K$_2$FeV$_2$O$_7$ [P$\bar{4}$2$_1$m] by r2SCAN+U => average volume per atom 16.9 Å3/atom
HgZnSe$_2$ [Pna2$_1$] by r2SCAN+rVV10 => one-dimensional r.m.s. amplitude of vibration of mercury atoms at 0 K 0.047 Å, one-dimensional r.m.s. amplitude of vibration of zinc atoms at 0 K 0.050 Å, one-dimensional r.m.s. amplitude of vibration of selenium atoms at 0 K 0.044 Å
BaAs$_2$O$_6$ [P$\bar{3}$1m], T = 300 K by r2SCAN => phononic part of the thermal conductivity for heat flow along the crystallographic a axis 14 W/mK, κ$_L$ along b 14 W/mK, lattice thermal conductivity along the c axis 5.3 W/mK
monoclinic copper germanium sulfide, uniaxial strain ∥ [001]: +1.6% by HSE06 => theoretical energy band gap 1.17 eV; vs observed: unstrained Cu2GeS3 (Cc): band gap = 1.59 eV (exciton photoluminescence)
BeCdZn2O4 [R3m] by PBEsol => electron band mass 0.17 m0
ZrNiRhIn [F-43m] by r2SCAN => number of electrons in occupied 4d states per Zr atom 3.0, E$_F$-referenced center of mass of the occupied Zr 4d partial DOS -2.76 eV, number of electrons in occupied 3d states per Ni atom 8.8, E$_F$-referenced center of mass of the occupied Ni 3d partial DOS -2.12 eV, number of electrons in occupied 4d states per Rh atom 8.4, E$_F$-referenced center of mass of the occupied Rh 4d partial DOS -2.78 eV
(01$\bar{1}$2) SrCa$_2$Ag$_2$Al$_7$ surface [R$\bar{3}$m], AgAl$_2$ termination above Ca by r2SCAN => mean in-plane tensile surface stress 1.0 N/m
Fm-3m Au(111) on Pm-3m ScPt3(111) by r2SCAN+rVV10 => work of separation 3.12 J/m^2, shortest nearest-neighbour distance across the interface 2.85 Å, CPD 0.466 eV